| Formula | Space group | Case | measured | Method | Result |
|---|---|---|---|---|---|
| Cs3Bi7Se12 | Cm, #8 | - | - | r²SCAN shifted to the HSE06 gap + spin-orbit coupling | long-wavelength refractive index 3.66; electronic dielectric constant 13.4; index of refraction at 589 nm 4.43; long-wavelength Δn 0.367; birefringence (λ = 589 nm) 0.434; photon energy at which the direct absorption coefficient reaches 1 μm⁻¹ 0.79 eV |
| BaIn2O4 | Fd-3m, #227 | - | BaIn2O4 (monoclinic, P21/c): band gap 2.8 eV (powder, diffuse reflectance) | HSE06 | computed bandgap energy 3.1 eV |
| MgCoF6 | P-31c | - | - | r²SCAN+U | maximum integrated spin magnetization within an atomic sphere 0.88 μ_B; energy of the lowest competing magnetic order relative to the lowest altermagnetic order -0.4 meV per magnetic atom |
| C18H17F3N2 | P-1 | - | - | r²SCAN+rVV10 shifted to the HSE06 gap | photon energy at which the direct absorption coefficient reaches 1 μm⁻¹ 3.74 eV; computed E_onset − E_g 0.03 eV; photon energy at which the direct absorption coefficient reaches 10 μm⁻¹ 3.74 eV; direct-transition absorption coefficient α(589 nm) 0.00 per μm; maximum theoretical PV efficiency for a 0.5-micrometer-thick absorber (direct absorption only) 0.4 % |
| PtSnO4 | I4_1md, #109 | at a temperature of 600 K | - | r2SCAN | lattice thermal conductivity κ_L of an individual 100 nm crystallite along the a axis 5.6 W/m-K; lattice thermal conductivity along the b axis within a single 100 nm grain 5.6 W/m-K; κ_L along c in a single 100 nm grain 7.7 W/m-K |
| BaCu2V2O8 | I-42d, #122 | - | - | HSE06 | computed bandgap energy 3.6 eV |
| ZnPt2Se3 | P-3m1 | - | - | r2SCAN | Zn 3d orbital occupancy per atom 10; DOS-weighted average of E − E_F over occupied Zn 3d states -7.20 eV; Pt 5d orbital occupancy per atom 8.7; DOS-weighted average of E − E_F over occupied Pt 5d states -3.71 eV; Se 4p orbital occupancy per atom 4.4; DOS-weighted average of E − E_F over occupied Se 4p states -3.98 eV |
| TlGeSbO6 | P-31c, #163 | - | - | r2SCAN | electron density-of-states effective mass 0.18 m0; electron effective density of states (Nc) at 300 K 1.9e+18 cm^-3; gap to the next-higher conduction band 2.53 eV; effective mass of holes 4.4 m0; DOS effective mass m*_DOS (holes) 14 m0; valence-band effective DOS at 300 K 1.3e+21 cm^-3 |
| Ba2Mg3Ag2 | C2/m | - | - | r2SCAN | Drude plasma frequency 3.42 eV; r.m.s. Fermi speed 4.53 ×10⁵ m/s; ρ_0λ product 21.7 ×10⁻¹⁶ Ω m²; min. plasma freq. 2.71 eV; largest intraband plasma frequency 4.24 eV; resistivity–mean free path product along the best axis 15.6 ×10⁻¹⁶ Ω m² |
| lithium orthoantimonate | P2/c, #13 | holes | - | r²SCAN + spin-orbit coupling | peak τ-scaled power factor σS²/τ at 300 K 29 ×10¹⁰ W/(m K² s); peak τ-scaled power factor σS²/τ at 600 K 41 ×10¹⁰ W/(m K² s); peak τ-scaled power factor σS²/τ at 900 K 43 ×10¹⁰ W/(m K² s) |
| HfZr2Pd2 | P4/mbm, #127 | - | - | r2SCAN | density of states at the Fermi energy including spin-orbit interaction 0.91 per eV per atom |
| Cu14ZnSi | Amm2, #38 | - | - | r2SCAN | Cu 3d orbital occupancy per atom 9.8; DOS-weighted average of E − E_F over occupied Cu 3d states -3.16 eV; Zn 3d orbital occupancy per atom 10; DOS-weighted average of E − E_F over occupied Zn 3d states -8.05 eV; Si 3p orbital occupancy per atom 3.5; DOS-weighted average of E − E_F over occupied Si 3p states -4.68 eV |
| Ac2O2Se | P-3m1, #164 | - | - | r²SCAN shifted to the HSE06 gap | photon energy at which the direct absorption coefficient reaches 1 μm⁻¹ 3.86 eV; computed E_onset − E_g 0.54 eV; photon energy at which the direct absorption coefficient reaches 10 μm⁻¹ 4.45 eV; direct-transition absorption coefficient α(589 nm) 0.00 per μm; maximum theoretical PV efficiency for a 0.5-micrometer-thick absorber (direct absorption only) 0.7 % |
| DyGa3 | Pm-3m, #221 | - | - | r2SCAN | perceptual lightness L* 87; color coordinate a* -2; b* (CIELAB color) -1; colour coordinate C* (CIELAB) 2 |
| Hf2TaTe6 | C2/m | - | - | r²SCAN+rVV10 | Hf 5d partial density of states at the Fermi level per eV per Hf atom 0.50; Ta 5d partial density of states at the Fermi level per eV per Ta atom 1.18; Te 5s partial density of states at the Fermi level per eV per Te atom 0.006; Te 5p partial density of states at the Fermi level per eV per Te atom 0.18 |
| γ0-lithium zinc silicate | - | - | - | r2SCAN | electron density-of-states effective mass 0.48 m0; electron effective density of states (Nc) at 300 K 8.3e+18 cm^-3; gap to the next-higher conduction band 1.36 eV; effective mass of holes 5.5 m0; DOS effective mass m*_DOS (holes) 14 m0; valence-band effective DOS at 300 K 1.3e+21 cm^-3 |
| K3P6N11 | P4132 | C on N's site, site 8c at 0.2 0.2 0.2 | - | HSE06 | ε(+/0) − E_v 0.29 eV; E_c − ε(+/0) 5.10 eV; ε(0/−) − E_v 1.86 eV; E_c − ε(0/−) 3.54 eV |
| Zr2O | P312 | - | - | r2SCAN | r2SCAN electron-phonon resistivity at 300 K in the lowest-resistivity direction, including any SOC correction 54.13 μΩ·cm |
| La2SiO4(CN2) | P-1, #2 | - | - | r2SCAN | electron band mass 9.50 m0 |
| Ba2Sb2O7 | Imma | (100) surface | - | r²SCAN+rVV10 | surface energy σ 1.8 J/m^2 |
| HfCoCuIn | F-43m, #216 | - | - | r2SCAN | In 5s orbital occupancy per atom 1.1; DOS-weighted average of E − E_F over occupied In 5s states -7.05 eV; In 5p orbital occupancy per atom 2.7; DOS-weighted average of E − E_F over occupied In 5p states -3.50 eV |
| Nb5Mn3 | P4/mmm, #123 | - | - | r2SCAN | Nb 4d partial density of states at the Fermi level per eV per Nb atom 0.39; Mn 3d partial density of states at the Fermi level per eV per Mn atom 0.38 |
| Ca6Si2O | P2_1/c, #14 | - | - | r2SCAN | m_e* (⊥ ab) 0.33 m0; m_e* along a 0.62 m0; electron effective mass along [010] 0.65 m0 |
| YPtCuAl2 | I4mm | - | - | r2SCAN | elastic shear modulus 33.0 GPa; Young's modulus 90.6 GPa; ν 0.37; D_calc 7.51 g/cm3; incompressibility K 117 GPa; universal elastic anisotropy index 1.6 |